Laboratory data

When Na2CdH4Se2O10 (P21/c, Z = 2, diffraction) is measured, the unit cell volume is 445 Å³.